First-principles data

cadmium hydroxide fluoride (#19) by r²SCAN → average volume per atom 11.5 Å³ per atom
trigonal DyAl$_2$Si$_2$ (P$\bar{3}$m1) by r²SCAN → average volume per atom 19.9 Å³ per atom; vs experimental value: volume 19.93 Å³/atom (diffraction)
VTe2 (R3m) by r²SCAN → average volume per atom 27.4 Å³ per atom; vs experimental value: VTe2 (C2/m): volume 24.47 Å³/atom (diffraction)
sphalerite (zinc monosulfide) by TPSS → average volume per atom 19.8 Å³ per atom; vs experimental value: volume 19.84 Å³/atom (diffraction)
La(OH)$_3$·5H$_2$O (#8) by r²SCAN+rVV10 → average volume per atom 9.5 Å³ per atom
BAl2P3 (I-4m2) by PET-MAD-S 1.6 (machine-learned potential) → average volume per atom 17.4 Å³ per atom
RbP2ON3 (P21) by r²SCAN+rVV10 → average volume per atom 14.5 Å³ per atom
ordered Cd$_{0.75}$Hg$_{0.25}$Te (#215) by LDA → average volume per atom 33.1 Å³ per atom
antiperovskite CNi$_3$Zn by GGA-PBEsol → average volume per atom 10.3 Å³ per atom
Bi$_2$Yb (#139) by r²SCAN+rVV10 → average volume per atom 33.4 Å³ per atom
half-Heusler lithium zinc phosphide by r²SCAN+rVV10 → average volume per atom 15.3 Å³ per atom; vs experimental value: volume 16.08 Å³/atom (diffraction)
zinc-blende InP (F-43m), +1.2% uniaxial strain along [110] by PET-MAD-S 1.6 (machine-learned potential) → average volume per atom 25.8 Å³ per atom; vs experimental value: unstrained InP (F-43m): volume 25.27 Å³/atom (diffraction)
TaNb2C3 (P-3m1) by PET-MAD-S 1.6 (machine-learned potential) → average volume per atom 11.3 Å³ per atom
Cu2AuAl (F-43m) by GGA-PBE → average volume per atom 14.2 Å³ per atom
Ag2CdSiSe4 (I-4) by GGA-PBEsol → average volume per atom 25.0 Å³ per atom
FeCoNi2 (R3m), at 3 GPa by GGA-PBEsol → average volume per atom 10.6 Å³ per atom